HSE06 predicts that half-Heusler TiPtSn has a calculated minimum direct band gap of 2.21 eV. HSE06 gives Na2 O3 Ti1 (space group Imm2) a calculated minimum direct band gap of 5.40 eV, a D_calc of 3.29 g/cm³ and a decomposition energy (negative if stable) of 48 meV per atom. In the lab, Na2 O3 Ti1 (phase not stated) shows a density of 3.19 g/cm³. HSE06 predicts that La1 Na1 Pb1 Se3 (space group Cmcm) has a calculated minimum direct band gap of 1.71 eV, a calculated Eg^SOC of 1.18 eV, a D_calc of 5.82 g/cm³ and a decomposition energy (negative if stable) of 9 meV per atom. PBE0 predicts that C1 F1 K1 O2 (space group P2_1/m) has a calculated minimum direct band gap of 7.77 eV, a D_calc of 1.97 g/cm³ and a decomposition energy (negative if stable) of 18 meV per atom. r²SCAN predicts that Hg1 I4 Tl2 (space group I-42m) has a calculated minimum direct band gap of 2.15 eV. HSE06 predicts that Cs2 I6 Pb1 Sn1 (space group Fm-3m) has a calculated minimum direct band gap of 1.11 eV. Measurements on Cs2 I6 Pb1 Sn1 (alloy, Pnma) find a band gap of 1.35 eV (film, optical absorption onset). r2SCAN+rVV10 gives As1 Cs1 (space group P-62m) a calculated minimum direct band gap of 0.96 eV. HSE06 gives H2 O1 (space group I4_1md) a calculated minimum direct band gap of 7.75 eV. In experiments on H2 O1 (ice, P63/mmc), the optical gap is 7.4 eV (ultraviolet absorption edge).